Simulation summary

Task: estimate the a learned potential, quasi-harmonic to first order, at constant pressure, on a structure that the potential relaxed and DFT didn't result for Mo₃InTe₃ (P6₃/m).
Answer: MLIP-predicted specific heat at constant pressure at room temperature 170.8 J/(mol K)

Task: estimate the PET-OMAD-S (machine-learned potential) result for Pt₂Ba (Fd-3m).
Answer: lowest q = 0 optical phonon frequency ν_opt (minus sign if imaginary) 82.91 cm⁻¹, orientation-averaged linear thermal expansion coefficient αL(300 K) 12.09 ppm/°C, Gruneisen gamma at room temperature 2.093, heat capacity Cp at room temperature 75.00 J/(mol K) and entropy at 298.15 K 134.82 J/(mol K)

Q: What does a learned potential, harmonic, on a structure that the potential relaxed and DFT didn't give for HfSiS (P4/nmm) (element: Si)?
A: The ω_upper/ω_lower of the lowest phonon gap (MLIP, 1 if none) is 1.22, the zero-point energy from a machine-learned potential is 46.7 meV atom⁻¹, the MLIP vibrational entropy S_vib at 298 K is 72.9 J/(mol K), the MLIP-predicted mean silicon phonon frequency is 320 cm⁻¹ and the one-dimensional root-mean-square displacement of silicon at 298 K (MLIP) is 0.063 angstrom.

Task: estimate the PBE result for w-BN (external pressure of 16 GPa).
Answer: lowest q = 0 optical phonon frequency ν_opt (minus sign if imaginary) 475.7 cm⁻¹, orientation-averaged linear thermal expansion coefficient αL(300 K) 1.407 ppm/°C, α⊥c(300 K) 1.397 ppm/°C, linear thermal expansion coefficient parallel to the c axis at room temperature 1.429 ppm/°C, Gruneisen gamma at room temperature 0.804 and heat capacity Cp at room temperature 15.586 J/(mol K)
In experiments on BN (wurtzite, P63mc) at ambient pressure, the linear thermal expansion coefficient is 2.7 10⁻⁶/K (296 K), the linear thermal expansion coefficient is 2.3 10⁻⁶/K (in the basal plane, 300 K), the linear thermal expansion coefficient is 2.6 10⁻⁶/K (along c, 300 K) and the heat capacity is 16.63 J/(mol K) (298 K).

Q: What does PBEsol+DMFT at 600 K, paramagnetic give for layered perovskite MoSr₂O₄ (double counting: following, kelvin: 600)?
A: The band gap of the paramagnetic state from DMFT is 0.0 eV, the effective mass enhancement from dynamical mean-field theory is 2.2, the coefficient of the T-linear electronic heat capacity per formula unit in DMFT is 15.1 mJ/(mol K²), the maximum persistent local magnetic moment along one axis in the paramagnetic state (DMFT) is 1.0 μ_B and the largest instantaneous local magnetic moment along one axis from DMFT is 1.89 μ_B.
Experiment gives MoSr2O4 (I4/mmm) a band gap of 0 eV (a metal, no gap) and a Sommerfeld coefficient of 11.97 mJ/(mol K²) (below 10 K, by heat-pulse calorimetry, on a polycrystal).

Q: What does PBEsol give for zinc-blende InP (F-43m)?
A: The orientation-averaged linear thermal expansion coefficient αL(300 K) is 4.320 ppm/°C, the Gruneisen gamma at room temperature is 0.587, the heat capacity Cp at room temperature is 45.30 J/(mol K) and the entropy at 298.15 K is 64.60 J/(mol K).
Experimentally, it has a linear thermal expansion coefficient of 4.5 10⁻⁶/K (zincblende, 298 K), a Grüneisen parameter of 0.6 (high-temperature value, thermal expansion), a heat capacity of 45.4 J/(mol K) (298.15 K, evaluated compilation) and a standard entropy of 59.8 J/(mol K) (298.15 K, evaluated compilation).

Task: estimate the r²SCAN, harmonic result for Mg4HgO5 (R-3m).
Answer: edge wavenumber ratio ν_high/ν_low for the first gap in the r2SCAN lattice vibration spectrum (1 in the absence of a gap) 1, zero-point energy (ZPE) calculated with r2SCAN 67.8 meV atom⁻¹ and r2SCAN phonon entropy Sph(298 K) 172 J/(mol K)

Q: What does a learned potential, harmonic, at constant volume, on a structure that the potential relaxed and DFT didn't give for NiMgGe (Pnma) (element: Ge)?
A: The harmonic phonon heat capacity at 298 K calculated with a machine-learned potential is 69.6 J/(mol K).

Q: What does PET-OMAD, anharmonic (SCPH), at 300 K (on a structure that the potential relaxed and DFT didn't) give for Ag2CaHgF6 (R-3) (temperature: 300)?
A: The volume at room temperature from SCPH with a machine-learned potential is 15.61 Å3/atom and the S_vib (300 K, SCPH, MLIP) is 372 J/(mol K).

Q: What does PET-OMAD-S (machine-learned potential) give for ZnK₄P₂ (R-3m)?
A: The lowest q = 0 optical phonon frequency ν_opt (minus sign if imaginary) is 49.73 cm⁻¹, the orientation-averaged linear thermal expansion coefficient αL(300 K) is 28.08 ppm/°C, the α⊥c(300 K) is 34.61 ppm/°C, the linear thermal expansion coefficient parallel to the c axis at room temperature is 15.01 ppm/°C, the Gruneisen gamma at room temperature is 1.238 and the heat capacity Cp at room temperature is 172.34 J/(mol K).

Task: estimate the a learned potential, quasi-harmonic to first order, at constant pressure, on a structure that the potential relaxed and DFT didn't result for PdFe₃LiP₁₂ (R-3).
Answer: MLIP-predicted specific heat at constant pressure at room temperature 357 J/(mol K)

Q: What does PET-OMAD-S (machine-learned potential) give for rock-salt LiBr (Fm-3m) (at 5 GPa)?
A: The orientation-averaged linear thermal expansion coefficient αL(300 K) is 15.78 ppm/°C, the Gruneisen gamma at room temperature is 1.139, the heat capacity Cp at room temperature is 46.50 J/(mol K) and the entropy at 298.15 K is 63.46 J/(mol K).
When LiBr (Fm-3m) at ambient pressure is measured, the linear thermal expansion coefficient is 48.9 10⁻⁶/K (295 K, compiled room-temperature measurements), the Grüneisen parameter is 1.7 (298.15 K, thermodynamic) and the heat capacity is 48.9 J/(mol K) (300 K). When LiBr (cubic, Fm-3m) at ambient pressure is measured, the standard entropy is 74.1 J/(mol K) (298 K).

Q: What does r²SCAN+rVV10, harmonic, at constant volume give for half-Heusler ZnLiSb?
A: The lattice specific heat at 298 K in the harmonic approximation (r2SCAN) is 69.3 J/(mol K).

Task: estimate the PET-MAD, harmonic (on a structure that the potential relaxed and DFT didn't) result for Cu₇Na₂S₈ (R-3m).
Answer: ω_upper/ω_lower of the lowest phonon gap (MLIP, 1 if none) 1.07, zero-point energy from a machine-learned potential 34.7 meV atom⁻¹, MLIP vibrational entropy S_vib at 298 K 558 J/(mol K) and harmonic phonon heat capacity at 298 K calculated with a machine-learned potential 391 J/(mol K)

Task: estimate the PBEsol result for CuAl3 (Pm-3m).
Answer: lowest q = 0 optical phonon frequency ν_opt (minus sign if imaginary) 113.8 cm⁻¹, orientation-averaged linear thermal expansion coefficient αL(300 K) 21.05 ppm/°C, Gruneisen gamma at room temperature 2.428, heat capacity Cp at room temperature 96.88 J/(mol K) and entropy at 298.15 K 124.72 J/(mol K)

Q: What does a learned potential, harmonic, on a structure that the potential relaxed and DFT didn't give for Nb₂CsO₆H (Cc)?
A: The ω_upper/ω_lower of the lowest phonon gap (MLIP, 1 if none) is 1.14, the zero-point energy from a machine-learned potential is 88.8 meV atom⁻¹ and the MLIP vibrational entropy S_vib at 298 K is 218 J/(mol K).

Q: What does PET-OMAD-S (machine-learned potential) give for face-centered cubic Rh (external pressure of 15 GPa)?
A: The orientation-averaged linear thermal expansion coefficient αL(300 K) is 5.744 ppm/°C, the Gruneisen gamma at room temperature is 2.229, the heat capacity Cp at room temperature is 23.29 J/(mol K) and the entropy at 298.15 K is 27.33 J/(mol K).
Experimentally, Rh (Fm-3m) at ambient pressure has a standard entropy of 31.51 J/(mol K) (298 K). Experimentally, Rh (close-packed, Fm-3m) at ambient pressure has a Grüneisen parameter of 2.3. Experimentally, Rh (fcc, Fm-3m) at ambient pressure has a linear thermal expansion coefficient of 8.5 10⁻⁶/K (293 to 373 K) and a heat capacity of 24.98 J/(mol K).

Task: estimate the PET-OMAD-S (machine-learned potential) result for Heusler SnPd₂Lu.
Answer: lowest q = 0 optical phonon frequency ν_opt (minus sign if imaginary) 74.92 cm⁻¹, orientation-averaged linear thermal expansion coefficient αL(300 K) 18.60 ppm/°C, Gruneisen gamma at room temperature 3.003, heat capacity Cp at room temperature 102.72 J/(mol K) and entropy at 298.15 K 186.36 J/(mol K)

Task: estimate the a learned potential, harmonic, at constant volume, on a structure that the potential relaxed and DFT didn't result for YNi2Zn3 (P6/mmm) (element: Y).
Answer: harmonic phonon heat capacity at 298 K calculated with a machine-learned potential 142.2 J/(mol K)

Task: estimate the PBEsol result for Ga₂Y (P6/mmm).
Answer: entropy at 298.15 K 112.02 J/(mol K)

Task: estimate the PBEsol result for CuAl (R-3m).
Answer: entropy at 298.15 K 60.34 J/(mol K)

Q: What does a learned potential, harmonic, at constant volume, on a structure that the potential relaxed and DFT didn't give for V₂ZrH₃ (Cc) (element: H)?
A: The harmonic phonon heat capacity at 298 K calculated with a machine-learned potential is 74.4 J/(mol K).

Q: What does PET-OMAD, anharmonic (SCPH), at 300 K (on a structure that the potential relaxed and DFT didn't) give for CaSrAg₂Cl₆ (R-3) (temperature: 300)?
A: The volume at room temperature from SCPH with a machine-learned potential is 26.96 Å3/atom and the S_vib (300 K, SCPH, MLIP) is 425 J/(mol K).

Task: estimate the PBEsol result for SnGe₃O₈ (Immm).
Answer: orientation-averaged linear thermal expansion coefficient αL(300 K) 5.729 ppm/°C, Gruneisen gamma at room temperature 1.220, heat capacity Cp at room temperature 216.0 J/(mol K) and entropy at 298.15 K 187.7 J/(mol K)

Task: estimate the PBEsol, harmonic result for BaLiSF (P4/nmm).
Answer: ratio of upper to lower edge frequency of the lowest phonon band gap (PBEsol, 1 if no gap) 1, ZPE (PBEsol) 40.4 meV atom⁻¹, S_vib (298 K, PBEsol) 114.8 J/(mol K) and harmonic lattice specific heat at 298 K computed with the PBEsol functional 89.6 J/(mol K)

Task: estimate the PBEsol result for Mo₂Ta (I4/mmm).
Answer: entropy at 298.15 K 89.34 J/(mol K)

Task: estimate the PET-OMAD-S (machine-learned potential) result for zhangpeishanite (BaFCl).
Answer: entropy at 298.15 K 108.99 J/(mol K)

Q: What does PBEsol, quasi-harmonic to first order, at constant pressure, with the electrons' part, if any give for Mo₃P₅ (P-6m2)?
A: The isobaric heat capacity Cp at room temperature (PBEsol) is 166.4 J/(mol K).

Task: estimate the PBEsol result for stannite Cu2ZnGeS4 (I-42m).
Answer: lowest q = 0 optical phonon frequency ν_opt (minus sign if imaginary) 80.54 cm⁻¹, orientation-averaged linear thermal expansion coefficient αL(300 K) 7.753 ppm/°C, Gruneisen gamma at room temperature 0.962, heat capacity Cp at room temperature 180.88 J/(mol K) and entropy at 298.15 K 238.88 J/(mol K)

Q: What does r²SCAN+rVV10, harmonic give for Sn₂NaSb₂ (R-3m)?
A: The edge wavenumber ratio ν_high/ν_low for the first gap in the r2SCAN lattice vibration spectrum (1 in the absence of a gap) is 1.41, the zero-point energy (ZPE) calculated with r2SCAN is 19.1 meV atom⁻¹ and the r2SCAN phonon entropy Sph(298 K) is 236.5 J/(mol K).

Task: estimate the PET-OMAD-S (machine-learned potential) result for hexagonal InN (external pressure of 6 GPa).
Answer: lowest q = 0 optical phonon frequency ν_opt (minus sign if imaginary) 76.39 cm⁻¹, orientation-averaged linear thermal expansion coefficient αL(300 K) 2.809 ppm/°C, α⊥c(300 K) 0.328 ppm/°C, linear thermal expansion coefficient parallel to the c axis at room temperature 7.772 ppm/°C, Gruneisen gamma at room temperature 0.623 and heat capacity Cp at room temperature 38.46 J/(mol K)
Experimentally, InN (P63mc) at ambient pressure has a linear thermal expansion coefficient of 3.8 10⁻⁶/K (in the basal plane, 295 K), a linear thermal expansion coefficient of 3 10⁻⁶/K (along c) and a heat capacity of 41.7 J/(mol K) (298 K). Experimentally, InN (wurtzite, P63mc) at ambient pressure has a linear thermal expansion coefficient of 3.8 10⁻⁶/K (298 K).

Task: estimate the PET-OMAD-S (machine-learned potential) result for B2 AgMg.
Answer: orientation-averaged linear thermal expansion coefficient αL(300 K) 23.10 ppm/°C, Gruneisen gamma at room temperature 2.090, heat capacity Cp at room temperature 49.32 J/(mol K) and entropy at 298.15 K 75.24 J/(mol K)
In experiments on it, the linear thermal expansion coefficient is 21 10⁻⁶/K (293 K) and the heat capacity is 48.8 J/(mol K) (290 to 373 K, mean over 17-100 C).